With r²SCAN, we obtain for SrAu10Ga2 in #69 a formation energy of -0.26 eV atom⁻¹.
With r²SCAN, we obtain for Sr2NiAgAl4 in #6 an atomic volume of 22.3 A^3/atom.
Calculations on scandium disilicide in #12 with r²SCAN yield an atomic volume of 17.4 A^3/atom. In the lab, ScSi2 (P6/mmm) shows a volume of 14.97 Å³/atom (diffraction).
With HSE06 with spin–orbit coupling, we obtain for Si0.59375Ge0.28125Sn0.125/Ge on Si0.25Ge0.75(001) a CBM of the second layer relative to the first layer of 0.208 eV, a VBM of the first layer relative to the second layer of -0.326 eV, a calculated bandgap of the first layer of 0.822 eV and a calculated bandgap of the second layer of 0.704 eV.
Calculations on Ba2LaNbO6 in C2/m with revM11 yield a calculated band gap of 10.46 eV.
Calculations on La2MgIn9 in #123 with r²SCAN yield a reflectance at 450 nm of 74 %, a reflectance at 550 nm of 77 %, a reflectance at 633 nm of 79 % and a reflectance at 650 nm of 79 %.
With dielectric-dependent PBE0, we obtain for gallium nitride with an a-Ga0.6Si0.4O1.03N0.44 overlayer (remark: a learned potential made the glass) a calculated band gap of the dielectric of 4.828 eV.
Calculations on Ag2S in Cmcm with HSE06 yield a formation energy of -0.15 eV atom⁻¹. Experimentally, Ag2S (P21/c) has a formation enthalpy of -32.6 kJ/mol.
Calculations on NbNi5 in #216 with r²SCAN yield a formation energy of -0.18 eV atom⁻¹.
With r2SCAN+rVV10, we obtain for the cubic vanadium dihydride (110)/tetragonal BaHfN2(001) interface (remark: this method failed a lab check: work of separation) a W_sep of 1.28 J/m².
With PET-MAD-S 1.6+D3(BJ) (machine-learned potential), we obtain for AgAlO2 in Pna21 (+1.5% uniaxial strain along [010]) an atomic volume of 12.7 A^3/atom. In experiments on unstrained AgAlO2 (Pna21), the volume is 12.73 Å³/atom (diffraction).
With r2SCAN+rVV10, we obtain for the cubic zinc gallate (100)/tetragonal hafnium oxide (001) interface a W_sep of 2.50 J/m², a minimum atom–atom distance between film and substrate of 1.90 Å and an interface dipole potential of 0.606 eV.
With PBEsol+DMFT, we obtain for Zr2NiAsP in #194 a largest long-lived d-shell local moment in the paramagnetic state of 0.006 Bohr magnetons, a maximum instantaneous local moment of a d shell of 0.968 Bohr magnetons and a quasiparticle mass enhancement 1/Z of 1.024.
With r²SCAN, we obtain for MnVS3 in #2 a magnetic moment per atom of 0.00 μB per atom.
Calculations on P-3m1 PtSe2(0001) on C2/c Nb2O5(001) with r2SCAN+rVV10 with HSE06 band edges (remark: this method failed a lab check: a barrier's change between two metals on one substrate) yield an n-type Schottky barrier of 0.369 eV and a p-type Schottky barrier of 3.74 eV.
Calculations on a (100)-oriented surface of Co4Ni8Cu in #12 (11.6 Å film) with r2SCAN+rVV10 yield a work function of 4.41 eV.
Calculations on SrYAl4 in #216 with PET-OMAD-S (machine-learned potential) (remark: without LO-TO splitting) yield an ω_max(Γ) of 338 cm⁻¹.
Calculations on Ta2MoTe6 in #12 with r2SCAN+rVV10 yield a formation energy of -0.37 eV atom⁻¹.
Calculations on aluminum sulfide in #44 with HSE06 yield a calculated lowest direct bandgap of 3.065 eV. Experimentally, Al2S3 (P61) has a band gap of 4.1 eV.
With r²SCAN, we obtain for Ti2PtAgAl2 in #187 a magnetic polarization J of 0.22 T and a spin polarization P at the Fermi energy of 0.0 %.
Calculations on Co2O(PO4) in #141 with r2SCAN+U yield a percent a-axis strain at 1% volumetric strain of 0.22 and a Δc/c_0 in percent at a ΔV/V_0 of 1% of 0.57.
With r2SCAN with spin–orbit coupling, we obtain for n-type conduction in Rb2P2S6 in #71 a Seebeck coefficient S at T = 300 K and doping concentration 1e+18 cm⁻³ of -585 μV K⁻¹, a Seebeck coefficient S at T = 300 K and doping concentration 1e+19 cm⁻³ of -388 μV K⁻¹, a Seebeck coefficient S at T = 300 K and doping concentration 1e+20 cm⁻³ of -201 μV K⁻¹ and a Seebeck coefficient S at T = 300 K and doping concentration 1e+21 cm⁻³ of -52 μV K⁻¹.
Calculations on BaGa2Te4 in #66 (at 300 K) with r2SCAN+rVV10 yield a lattice thermal conductivity (k_L) of 1.8 W/m-K, a lattice contribution to thermal conductivity in the isotopically pure limit of 1.8 W/m-K, a κ_lat (grain size 100 nm) of 1.3 W/m-K, a thermal diffusivity of the lattice of 1.6 mm²/s, a C_V/V of 1.15 MJ/(m³ K) and an anharmonic phonon linewidth as a percentage of phonon frequency (weighted by heat capacity) of 1.4.
With GGA-PBEsol, we obtain for a (001)-oriented surface of Ti3CuAu2 in #51 a surface energy γ of 1.85 J/m².